HgBa$_2$Te$_2$F$_2$ in P$\bar{4}$m2 was studied in r²SCAN+rVV10, where its volume equals 27.8 Å³/atom.
Cs$_2$Np$_3$O$_{14}$Se$_2$ in P$\bar{1}$ was studied in r²SCAN+U, where its volume equals 19.4 Å³/atom.
Within PET-OMat-S+D3(BJ) (machine-learned potential), Zn$_2$Mg$_4$S$_3$Te$_3$ in P3m1 is found to have a volume of 25.9 Å³/atom.
InF$_2$ in Fm$\bar{3}$m was studied in r²SCAN+rVV10, where its volume equals 14.4 Å³/atom.
RuMn$_3$Ta$_4$ in Pmmm was studied in r2SCAN, where its volume equals 14.5 Å³/atom.
SnTlKSe$_2$ in C2/m was studied in r²SCAN+rVV10, where its volume equals 32.7 Å³/atom.
Within PET-OMat-S (machine-learned potential), PdAu4In in P-1 is found to have a volume of 18.0 Å³/atom.
Pt$_7$Ni$_4$Cr in P$\bar{1}$ was studied in r2SCAN, where its volume equals 13.8 Å³/atom.
In experiments on MnRh (Pm-3m), the volume is 14.20 Å³/atom (diffraction). Within r2SCAN, MnRh in Pm-3m (remark: not the ground state) is found to have a volume of 14.0 Å³/atom.
CoCa$_3$C$_4$ in C2/m was studied in r2SCAN, where its volume equals 15.3 Å³/atom.
Cu$_4$Pt$_5$ in I4/mmm was studied in PBEsol (remark: doubtful: two programs disagree under PBEsol), where its volume equals 13.6 Å³/atom.
Within r2SCAN, Rh$_5$MnNb$_4$ in P4/mmm is found to have a volume of 15.3 Å³/atom.
Pd$_9$HfLa$_2$ in P4/mmm was studied in r2SCAN, where its volume equals 17.6 Å³/atom.
Al$_2$ZnPt$_2$ in P$\bar{3}$m1 was studied in r2SCAN, where its volume equals 15.9 Å³/atom.
LuZr in P-6m2 was studied in r2SCAN, where its volume equals 25.8 Å³/atom.
GaBNP in P3m1 (under 2 GPa) was studied in PBEsol, where its volume equals 11.6 Å³/atom.